Experiment gives FeN (F-43m) a volume of 9.99 Å³/atom (diffraction). Within GGA-PBE, zinc-blende FeN is found to have a volume of 9.4 A^3/atom.

chalcopyrite LiGaTe2 in I-42d, tetragonal was studied in r2SCAN meta-GGA, where its orientationally averaged effective hole mass (harmonic average) equals 0.378 m_e.

Within GGA-PBEsol, KYS2 (potassium yttrium sulfide) in R-3m, rhombohedral (+1.5% (0001) biaxial strain) is found to have a Debye temperature from elastic constants of 342.0 K.

The (11-20) surface of ordered Cd0.5Zn0.5O in P3m1, trigonal (6.7 Å slab) was studied in PBEsol0, where its calculated band gap equals 2.98 eV.

LiBC in P6_3/mmc, hexagonal (under uniaxial strain of +1% in the [1-100] direction) was studied in GGA-PBEsol, where its VRH shear modulus G equals 134.5 GPa, its VRH Young's modulus equals 311.2 GPa, its E(ε) − E(0) equals 1.411 meV per atom, its longitudinal stress in uniaxial tension (+) or compression (−) equals 6.253 GPa and its Hill-averaged Poisson ratio equals 0.157.

Within PET-OMAD-S (machine-learned potential), Ca2TiGeAs4 in I-4, tetragonal is found to have a lowest zone-center optical phonon frequency (negative if imaginary) of 58.51 cm^-1.

In experiments on unstrained ZnTe (F-43m), the hole mobility is 100 cm²/(V s) (298 K). In experiments on unstrained ZnTe (zincblende, F-43m), the electron mobility is 340 cm²/(V s) (300 K, intrinsic). Within PBEsol on HSE06 bands + SOC, ZnTe (zinc telluride) (-0.8% (001) biaxial strain) is found to have a μ_n (directional avg., T = 300 K) of 1448 cm²/Vs, a mean mobility of electrons parallel to the strained plane at T = 300 K of 1450 cm²/Vs, a μ_e,⊥(300 K) along the strain-plane normal of 1444 cm²/Vs, a directionally averaged hole mobility at 300 K of 192.7 cm²/Vs, a mean mobility of holes parallel to the strained plane at 300 K of 205.3 cm²/Vs and a component of the hole mobility tensor normal to the strained plane at 300 K of 167.4 cm²/Vs.

CsGaPb2 in P4/mmm was studied in r2SCAN+rVV10, where its formation energy per atom equals -0.15 eV per atom.